Calculated properties

r2SCAN+rVV10 run on Au2NaSb2 [C2/m] finished: E_above_hull = 30 meV/atom, cohesive energy (E_coh) = 3.10 eV atom⁻¹, DOS(EF) = 0.21 per eV per atom, Sommerfeld constant without mass enhancement = 2.50 mJ/(mol K²), density ρ = 8.99 g/cm3, DFT+SOC formation energy = -0.228 eV atom⁻¹
r2SCAN run on Ti5Au6Zn [Immm] finished: E_above_hull = 63 meV/atom, cohesive energy (E_coh) = 4.18 eV atom⁻¹, DOS(EF) = 0.67 per eV per atom, Sommerfeld constant without mass enhancement = 19.0 mJ/(mol K²), density ρ = 12.22 g/cm3, DFT+SOC formation energy = -0.431 eV atom⁻¹
r2SCAN+rVV10, harmonic run on TlPa3O8 [R-3m] finished: high-to-low edge ratio of the lowest-lying vibrational band gap at the r2SCAN level (1 if no gap opens) = 1.08, zero-point energy (r2SCAN) = 55.0 meV/atom, lattice vibrational entropy (r2SCAN, T = 298 K) = 307 J/(mol K)
r2SCAN run on Ga3La2MgRh4 [P-4m2] finished: E_above_hull = 0.0 meV/atom, cohesive energy (E_coh) = 4.81 eV atom⁻¹, DOS(EF) = 0.43 per eV per atom, Sommerfeld constant without mass enhancement = 10.2 mJ/(mol K²), density ρ = 8.02 g/cm3
r2SCAN run on Ge2O4Sn [P42/mbc] finished: vibrational contribution to the entropy at 50 K = 12.6 J/(mol K), vibrational contribution to the entropy at 100 K = 42.0 J/(mol K), vibrational contribution to the entropy at 200 K = 104.3 J/(mol K), vibrational contribution to the entropy at 298 K = 155.4 J/(mol K), vibrational contribution to the entropy at 600 K = 263.2 J/(mol K), vibrational contribution to the entropy at 1000 K = 349.3 J/(mol K)
r2SCAN run on In3Mg3Rh [C2/m] finished: E_above_hull = 47 meV/atom, cohesive energy (E_coh) = 2.80 eV atom⁻¹, DOS(EF) = 0.31 per eV per atom, Sommerfeld constant without mass enhancement = 5.11 mJ/(mol K²), density ρ = 5.87 g/cm3
PET-OMAD-S (machine-learned potential) run on chalcopyrite AgAlTe2 finished: mean linear expansion coefficient α at room temperature = 5.927 ppm/°C, average Grüneisen parameter at room temperature = 0.646, isobaric heat capacity at room temperature = 94.76 J/(mol K), entropy at 298.15 K = 167.28 J/(mol K)
r2SCAN run on La6MgGe2S14 [P3] finished: CV at 50 K = 143 J/(mol K), CV at 100 K = 324 J/(mol K), CV at 200 K = 478 J/(mol K), CV at 298 K = 524 J/(mol K), CV at 600 K = 561 J/(mol K), CV at 1000 K = 568 J/(mol K)
r2SCAN run on Ge6Pd4Sc5 [Immm] finished: E_above_hull = 0.0 meV/atom, cohesive energy (E_coh) = 4.90 eV atom⁻¹, DOS(EF) = 0.26 per eV per atom, Sommerfeld constant without mass enhancement = 9.2 mJ/(mol K²), density ρ = 6.87 g/cm3
PBEsol+DMFT run on Ru3RhAl4 [Cmmm] finished: γel = 14.544 mJ/(mol K²)
PBEsol+DMFT run on As3PSi4Ta2V2 [I4mm] finished: γel = 8.21 mJ/(mol K²)
r2SCAN+rVV10 run on BaBr6Th [Pmma] finished: vibrational contribution to the entropy at 50 K = 64.0 J/(mol K), vibrational contribution to the entropy at 100 K = 159.2 J/(mol K), vibrational contribution to the entropy at 200 K = 283.2 J/(mol K), vibrational contribution to the entropy at 298 K = 360.0 J/(mol K), vibrational contribution to the entropy at 600 K = 497.6 J/(mol K), vibrational contribution to the entropy at 1000 K = 599.2 J/(mol K)
r2SCAN+rVV10 run on Cs2PuTe4Zn2 [C2/m] finished: E_above_hull = 60 meV/atom, cohesive energy (E_coh) = 3.10 eV atom⁻¹, DOS(EF) = 0.28 per eV per atom, Sommerfeld constant without mass enhancement = 6.03 mJ/(mol K²), density ρ = 5.95 g/cm3, DFT+SOC formation energy = -0.996 eV atom⁻¹
r2SCAN run on CuP8Ti11 [Pbam] finished: E_above_hull = 11 meV/atom, cohesive energy (E_coh) = 5.33 eV atom⁻¹, DOS(EF) = 0.62 per eV per atom, Sommerfeld constant without mass enhancement = 29.4 mJ/(mol K²), density ρ = 4.68 g/cm3
r2SCAN+U run on O9P2VZn2 [I4cm] finished: CV at 50 K = 46 J/(mol K), CV at 100 K = 106 J/(mol K), CV at 200 K = 186 J/(mol K), CV at 298 K = 235 J/(mol K), CV at 600 K = 304 J/(mol K), CV at 1000 K = 330 J/(mol K)
r2SCAN run on Al3La5Pt2 [Cmcm] finished: E_above_hull = 47 meV/atom, cohesive energy (E_coh) = 4.93 eV atom⁻¹, DOS(EF) = 0.80 per eV per atom, Sommerfeld constant without mass enhancement = 18.9 mJ/(mol K²), density ρ = 7.10 g/cm3, DFT+SOC formation energy = -0.747 eV atom⁻¹
r2SCAN+rVV10 run on BaSe6Zr3 [P21/m] finished: E_above_hull = 68 meV/atom, cohesive energy (E_coh) = 5.35 eV atom⁻¹, DOS(EF) = 0.30 per eV per atom, Sommerfeld constant without mass enhancement = 7.0 mJ/(mol K²), density ρ = 5.74 g/cm3
PBEsol+DMFT run on RuScTa2 [Immm] finished: γel = 6.996 mJ/(mol K²)
PBEsol+DMFT run on Co8Ta2TiW [P-4m2] finished: γel = 79.82 mJ/(mol K²)
r2SCAN run on BiIrMgO6 [P-31c] finished: CV at 50 K = 26.1 J/(mol K), CV at 100 K = 65.7 J/(mol K), CV at 200 K = 135.0 J/(mol K), CV at 298 K = 171.9 J/(mol K), CV at 600 K = 208.8 J/(mol K), CV at 1000 K = 218.7 J/(mol K)
PET-OMAD-S (machine-learned potential) run on Cu2HgS4Si [I-42m] finished: minimum optical phonon frequency ω_min at the Γ point (imaginary modes negative) = 42.85 cm^-1, mean linear expansion coefficient α at room temperature = 7.026 ppm/°C, average Grüneisen parameter at room temperature = 0.869, isobaric heat capacity at room temperature = 178.56 J/(mol K), entropy at 298.15 K = 256.16 J/(mol K)
r2SCAN run on Au4Ga2Sn [R-3m] finished: E_above_hull = 62 meV/atom, cohesive energy (E_coh) = 3.34 eV atom⁻¹, DOS(EF) = 0.37 per eV per atom, Sommerfeld constant without mass enhancement = 6.09 mJ/(mol K²), density ρ = 12.14 g/cm3, DFT+SOC formation energy = -0.116 eV atom⁻¹
r2SCAN run on Co5Fe6Mn [Cmmm] finished: E_above_hull = 62 meV/atom, cohesive energy (E_coh) = 4.71 eV atom⁻¹, DOS(EF) = 0.46 per eV per atom, Sommerfeld constant without mass enhancement = 13.1 mJ/(mol K²), density ρ = 8.20 g/cm3
r2SCAN run on Y2CuZn7 [P-4m2] finished: E_above_hull = 42 meV/atom, cohesive energy (E_coh) = 2.57 eV atom⁻¹, DOS(EF) = 0.50 per eV per atom, Sommerfeld constant without mass enhancement = 11.8 mJ/(mol K²), density ρ = 6.66 g/cm3
r2SCAN+rVV10 run on glassy Zr-doped HfO2 (18 cation % Zr) (remark: a learned potential made the glass) finished: S_vib at room temperature = 2.42 k_B per atom, zero point energy EZP = 67.7 meV/atom
r2SCAN run on LaYO2(CN2) [P3m1] finished: vibrational contribution to the entropy at 50 K = 9.1 J/(mol K), vibrational contribution to the entropy at 100 K = 36.4 J/(mol K), vibrational contribution to the entropy at 200 K = 94.5 J/(mol K), vibrational contribution to the entropy at 298 K = 142.1 J/(mol K), vibrational contribution to the entropy at 600 K = 242.9 J/(mol K), vibrational contribution to the entropy at 1000 K = 324.8 J/(mol K)
r2SCAN run on AlGaNiRu [F-43m] finished: E_above_hull = 56 meV/atom, cohesive energy (E_coh) = 4.88 eV atom⁻¹, DOS(EF) = 0.42 per eV per atom, Sommerfeld constant without mass enhancement = 3.92 mJ/(mol K²), density ρ = 8.44 g/cm3
r2SCAN run on AsCa4OSb [I4mm] finished: vibrational contribution to the entropy at 50 K = 21.7 J/(mol K), vibrational contribution to the entropy at 100 K = 74.9 J/(mol K), vibrational contribution to the entropy at 200 K = 164.5 J/(mol K), vibrational contribution to the entropy at 298 K = 226.8 J/(mol K), vibrational contribution to the entropy at 600 K = 343.7 J/(mol K), vibrational contribution to the entropy at 1000 K = 431.9 J/(mol K)
PBEsol+DMFT run on Fe2LaP2 [I4/mmm], at p = 6 GPa finished: γel = 8.500 mJ/(mol K²) [lab value: Fe2LaP2 (I4/mmm): Sommerfeld coefficient = 19.3 mJ/(mol K²) (by heat capacity, on a polycrystal)]
PET-MAD, harmonic, on a structure that the potential relaxed and DFT didn't run on Nb4Si [P4/nbm] finished: upper-to-lower edge frequency ratio of the lowest phonon band gap (machine-learning potential, 1 if no gap) = 1.15, vibrational zero-point energy calculated with a machine learning force field = 35.7 meV/atom, S_vib (298 K, MLIP) = 154.0 J/(mol K)
r2SCAN run on Mg4NiSn [Immm] finished: E_above_hull = 41 meV/atom, cohesive energy (E_coh) = 2.61 eV atom⁻¹, DOS(EF) = 0.24 per eV per atom, Sommerfeld constant without mass enhancement = 3.42 mJ/(mol K²), density ρ = 3.73 g/cm3, DFT+SOC formation energy = -0.150 eV atom⁻¹
r2SCAN+U run on CoO6ScSr2 [C2/m] finished: E_above_hull = 46 meV/atom, DOS(EF) = 0.28 per eV per atom, Sommerfeld constant without mass enhancement = 6.7 mJ/(mol K²), density ρ = 5.23 g/cm3